Simulation summary

Cs$_{5}$MnS$_{4}$ (I-4) by DFT-PBE => site magnetic moment (max.) 3.28 μB, magnetisation μ$_{0M}$ 0.12 T, energy by which FM order is favored over the best competing order 0.0 meV per magnetic atom
nickel rhodite (Imma) by r2SCAN+U => site magnetic moment (max.) 1.63 μB, magnetisation μ$_{0M}$ 0.00 T, energy by which FM order is favored over the best competing order -5.1 meV per magnetic atom
sodium manganese dioxide (I-42d) by DFT-r2SCAN => site magnetic moment (max.) 3.00 μB, magnetisation μ$_{0M}$ 0.00 T, energy by which FM order is favored over the best competing order -93.9 meV per magnetic atom; vs experimental value: NaMnO2 (C2/m): ordered moment = 2.92 μB (for Mn, neutron powder diffraction)
LiVCl$_{3}$ (P-3m1) by DFT-PBE => site magnetic moment (max.) 2.24 μB, magnetisation μ$_{0M}$ 0.00 T, energy by which FM order is favored over the best competing order -3 meV per magnetic atom
Ca$_{2}$IrH$_{6}$ (Fm-3m) by DFT-HSE06 => site magnetic moment (max.) 0.07 μB, magnetisation μ$_{0M}$ 0.04 T
Ce$_{2}$Mn$_{2}$Zn$_{15}$ (R-3m) by DFT-r2SCAN => site magnetic moment (max.) 3.92 μB, magnetisation μ$_{0M}$ 0.00 T, modulus of the electron spin polarization P(E$_{F}$) 0.0 %, energy by which FM order is favored over the best competing order -17 meV per magnetic atom
GdIr3Be2 (P6/mmm) by DFT-r2SCAN => site magnetic moment (max.) 7.08 μB, magnetisation μ$_{0M}$ 0.94 T, modulus of the electron spin polarization P(E$_{F}$) 22 %, energy by which FM order is favored over the best competing order 10 meV per magnetic atom
CsPd$_{2}$F$_{6}$ (Imma) by DFT-r2SCAN => site magnetic moment (max.) 1.31 μB, magnetisation μ$_{0M}$ 0.00 T, energy by which FM order is favored over the best competing order -36 meV per magnetic atom
CoFe$_{5}$O$_{8}$ (P222$_{1}$) by r2SCAN+U => site magnetic moment (max.) 3.96 μB, magnetisation μ$_{0M}$ 0.55 T, energy by which FM order is favored over the best competing order -200 meV per magnetic atom
La$_{2}$AlGe (I-4m2) by DFT-PBE => site magnetic moment (max.) 0.13 μB, magnetisation μ$_{0M}$ 0.03 T, modulus of the electron spin polarization P(E$_{F}$) 17 %, energy by which FM order is favored over the best competing order 11 meV per magnetic atom
Ti$_{2}$CoOs (Fm-3m) by DFT-r2SCAN => site magnetic moment (max.) 1.46 μB, magnetisation μ$_{0M}$ 0.20 T, modulus of the electron spin polarization P(E$_{F}$) 56 %, energy by which FM order is favored over the best competing order 28.1 meV per magnetic atom
NaHf$_{2}$VF$_{11}$ (C2/m) by r2SCAN+U => site magnetic moment (max.) 2.28 μB, magnetisation μ$_{0M}$ 0.00 T, energy by which FM order is favored over the best competing order -1 meV per magnetic atom